Calculated properties

Ti2Ni3Pt4 [C2/m]
functional: DFT (r2SCAN)
spin contribution to the total magnetic moment with SOC: 1.21 μB per formula unit

orthorhombic RuTa$_{3}$ [Immm]
functional: DFT (r2SCAN)
plasma energy ħω_p: 5.27 eV
r.m.s. Fermi speed: 6.32 ×10⁵ m/s
resistivity–mean free path product (ρλ): 12.1 ×10⁻¹⁶ Ω m²
ω$_{p}$,min: 4.71 eV
largest intraband plasma frequency: 5.57 eV
resistivity scaling figure of merit ρλ for the best axis: 10.1 ×10⁻¹⁶ Ω m²

Y3Si2O6Cl5 [C2/m]
functional: DFT (r2SCAN)
volume: 19.4 Å³/atom
experiment: volume = 19.24 Å³/atom (diffraction)

Ta$_{0.36}$Bi$_{0.14}$Te$_{0.5}$O$_{2.11}$ glass
functional: r²SCAN+rVV10
remark: a learned potential made the glass; this method failed its lab check; its conductivities tend to be low
harmonic Allen-Feldman heat conductivity at room temperature: 0.566 W/m·K
thermal diffusivity D at room temperature: 0.267 mm²/s

triclinic Mo$_{4}$S$_{2}$Se$_{3}$Te$_{3}$ [P1]
functional: r²SCAN0
calculated widest DOS gap near the Fermi level E$_{F}$: 1.960 eV
calculated electronic gap between occupied and empty levels: 1.960 eV

monoclinic HfCaGeO$_{5}$ [C2/c]
functional: DFT (r2SCAN)
electric field gradient V$_{zz}$ at Ca: 5.94 ×10²¹ V/m²
asymmetry parameter of the electric field gradient at Ca: 0.66
size of the Ca NMR quadrupolar coupling C$_{Q}$: 5.86 MHz
highest Ca NQR frequency: 1.20 MHz
electric field gradient V$_{zz}$ at Hf: -32.1 ×10²¹ V/m²
asymmetry parameter of the electric field gradient at Hf: 0.39

chalcopyrite cadmium silicon diphosphide, at 2 gigapascals
functional: hybrid DFT (HSE06)
calculated minimum direct band gap: 1.978 eV
experiment: CdSiP2 (I-42d) at ambient pressure: smallest direct gap = 2.71 eV (300 K, reflectance spectra)

hexagonal CoLaP [P6$_{3}$/mmc]
functional: DFT (r2SCAN)
calculated E$_{g}$: 0.00 eV

monoclinic C$_{16}$H$_{12}$N$_{2}$S$_{2}$ [P2$_{1}$/m]
functional: r²SCAN+rVV10
shear modulus of elasticity: 7.2 GPa
Young's modulus: 18.6 GPa
lateral contraction ratio ν: 0.29
mass density: 1.59 g cm⁻³
bulk modulus: 13.9 GPa
universal anisotropy index A^U: 5.8

monoclinic SnCr$_{2}$Ag$_{2}$S$_{6}$ [C2/m], 300 K
functional: DFT (r2SCAN)
phonon thermal conductivity along the a axis: 5.8 W/m·K
lattice thermal conductivity along [010]: 5.0 W/m·K
κ$_{L}$ along c: 6.5 W/m·K

orthorhombic BiNa$_{2}$Cs [Pmmn], at the lattice parameters of RbNa$_{2}$Bi
functional: DFT-PBEsol
mean nearest-neighbour distance: 3.356 Å
⟨d⟩ from the Cs site to its 16 NNs: 4.217 Å

tetragonal MgY$_{2}$Se$_{3}$ [I4/mmm]
functional: DFT (r2SCAN)
elastic constant C$_{11}$: 142 GPa
elastic constant C$_{12}$: 66.7 GPa
elastic constant C$_{13}$: 32.0 GPa
elastic constant C$_{33}$: 146 GPa
elastic constant C$_{44}$: 33.0 GPa
elastic constant C$_{66}$: 84.1 GPa